First-principles data

Ba2GeSe [Cmcm] / r2SCAN+rVV10 / shear modulus G: 19.8 GPa / elastic modulus: 49.9 GPa / ν: 0.26 / D_calc: 5.07 g/cm3 / inverse volume compressibility: 34.3 GPa / A_U: 1.0
CaTiTeO6 [P21/c] / r2SCAN / shear modulus G: 60 GPa / elastic modulus: 154 GPa
YCoB [P4/nmm] / r2SCAN+rVV10 / shear modulus G: 70.9 GPa / elastic modulus: 171 GPa / ν: 0.21 / D_calc: 5.63 g/cm3 / inverse volume compressibility: 92.1 GPa / A_U: 0.84
Ni2(O3)(SO4) [Pmn21] / r2SCAN+U / shear modulus G: 39.3 GPa / elastic modulus: 104 GPa / ν: 0.32 / D_calc: 4.20 g/cm3 / inverse volume compressibility: 93.6 GPa / A_U: 1.2
C4H10N3O5P [P-1] / r2SCAN+rVV10 / shear modulus G: 6.4 GPa / elastic modulus: 17.2 GPa / ν: 0.35 / D_calc: 1.67 g/cm3 / inverse volume compressibility: 17.4 GPa / A_U: 2.4
TiWMn2 [Fm-3m] / r2SCAN / shear modulus G: 134 GPa / elastic modulus: 343 GPa / ν: 0.28 / D_calc: 10.9 g/cm3 / inverse volume compressibility: 259 GPa / A_U: 0.45
Ca3In3Ga [C2/m] / r2SCAN / shear modulus G: 21.5 GPa / elastic modulus: 54.8 GPa / ν: 0.27 / D_calc: 4.53 g/cm3 / inverse volume compressibility: 40.4 GPa / A_U: 1.7
TiNi8Ga3 [P2/m] / r2SCAN / shear modulus G: 86 GPa / elastic modulus: 225 GPa
FeB2 [P63/mmc] / r2SCAN / shear modulus G: 190 GPa / elastic modulus: 460 GPa / ν: 0.21 / D_calc: 5.65 g/cm3 / inverse volume compressibility: 260 GPa / A_U: 1.0
YPt6B2 [P6/mmm] / r2SCAN / shear modulus G: 52.8 GPa / elastic modulus: 145 GPa / ν: 0.38 / D_calc: 14.5 g/cm3 / inverse volume compressibility: 194 GPa / A_U: 3.7
La6SiP2Te3 [C2/m] / r2SCAN+rVV10 / shear modulus G: 37.0 GPa / elastic modulus: 93.3 GPa / ν: 0.26 / D_calc: 5.81 g/cm3 / inverse volume compressibility: 65.5 GPa / A_U: 1.5
Zn3As2S2 [I41/amd] / r2SCAN+rVV10 / shear modulus G: 29 GPa / elastic modulus: 76 GPa
LaIn2 [Imma] / r2SCAN / shear modulus G: 33 GPa / elastic modulus: 82 GPa
C6H8KN5O2 [C2/c] / r2SCAN+rVV10 / shear modulus G: 6.0 GPa / elastic modulus: 16.0 GPa / ν: 0.34 / D_calc: 1.58 g/cm3 / inverse volume compressibility: 14.0 GPa / A_U: 2.8
MgZr4N6 [C2/m] / r2SCAN / shear modulus G: 116 GPa / elastic modulus: 290 GPa
La4Mg3Ir2 [P2/m] / r2SCAN / shear modulus G: 20.8 GPa / elastic modulus: 53.6 GPa / ν: 0.29 / D_calc: 6.66 g/cm3 / inverse volume compressibility: 41.5 GPa / A_U: 0.35
BaMg7Zn5 [Imm2] / r2SCAN / shear modulus G: 32.9 GPa / elastic modulus: 79.9 GPa / ν: 0.21 / D_calc: 3.95 g/cm3 / inverse volume compressibility: 46.6 GPa / A_U: 0.21
ScInTe3 [C2/m] / r2SCAN / shear modulus G: 17 GPa / elastic modulus: 45 GPa
Cu6Sn5 [C2/c] / r2SCAN / shear modulus G: 42.4 GPa / elastic modulus: 111 GPa / ν: 0.30 / D_calc: 8.33 g/cm3 / inverse volume compressibility: 93.6 GPa / A_U: 0.10 [experiment: shear modulus = 32.68 GPa (293 K, from Young's modulus and Poisson's ratio measured in compression), Young's modulus = 85.56 GPa (293 K, static compression test), Poisson's ratio = 0.31 (ultrasonic pulse-echo), bulk modulus = 84.4 GPa (ultrasonic pulse-echo); Cu6Sn5 (phase not stated): density = 8.3 g/cm³ (296 K)]
La2MgPt3Ge4 [P-4m2] / r2SCAN / shear modulus G: 48.3 GPa / elastic modulus: 127 GPa / ν: 0.32 / D_calc: 9.81 g/cm3 / inverse volume compressibility: 117 GPa / A_U: 0.32
Sc5HfRh6 [Cmmm] / r2SCAN / shear modulus G: 47.7 GPa / elastic modulus: 130 GPa / ν: 0.36 / D_calc: 8.46 g/cm3 / inverse volume compressibility: 156 GPa / A_U: 0.40
AgInAl4Se8 [C2] / r2SCAN+rVV10 / shear modulus G: 20.8 GPa / elastic modulus: 53.3 GPa / ν: 0.28 / D_calc: 4.52 g/cm3 / inverse volume compressibility: 41.0 GPa / A_U: 1.1
Ti3NiPt2GaAl2 [Amm2] / r2SCAN / shear modulus G: 69.8 GPa / elastic modulus: 184 GPa / ν: 0.32 / D_calc: 8.83 g/cm3 / inverse volume compressibility: 165 GPa / A_U: 1.3
BiIn3Te2 [I4/mmm] / r2SCAN+rVV10 / shear modulus G: 23.0 GPa / elastic modulus: 59.6 GPa / ν: 0.30 / D_calc: 7.51 g/cm3 / inverse volume compressibility: 49.4 GPa / A_U: 1.1